Compound & Symmetry & Case & Method & Remark & Result & expt. \\
\hline
Br1 I4 Rb5 & Amm2, #38 & - & r2SCAN & - & net magnetic moment μ 0.0 Bohr magnetons per atom & - \\
δ-tungsten monocarbide & - & - & LDA & - & volume per atom 10 Å^3/atom & volume 10.38 Å³/atom (300 K, diffraction) \\
B4 Cl2 Zr3 & P$\bar{3}$m1, #164 & - & PBE & - & computed bandgap energy 0.0 eV & - \\
zincblende gallium(III) antimonide & - & - & PET-MAD-S 1.6 (machine-learned potential) & without LO-TO splitting & highest-frequency Γ mode without LO–TO splitting 222 cm-1 & highest zone-centre phonon 226 cm⁻¹ (by Raman scattering, on a bulk sample) \\
T2-phase Ta$_5$GeB$_2$ & - & - & PBE & - & volume per atom 14 Å^3/atom & - \\
Pd1 Sc1 & Pm$\bar{3}$m, #221 & wavelength: 633, thickness: 10 & r2SCAN & - & a* (redness/greenness) 8; CIELAB b* 28; chroma √(a*² + b*²) 29; fraction of incident solar radiation absorbed by a flat surface 37 %; visible light transmittance of a 10 nm thick film 60 %; width of the spectral range with hyperbolic behavior 0.00 eV & - \\
ferrous phosphite & Cmc2$_1$, #36 & - & r2SCAN+U & - & computed smallest direct gap 2.73 eV & - \\
lead(II) selenide & - & two-dimensional structure, biaxial in-plane strain ε = +2% & LAK & - & hole conductivity effective mass (directional harmonic mean) 0.167 m_e & - \\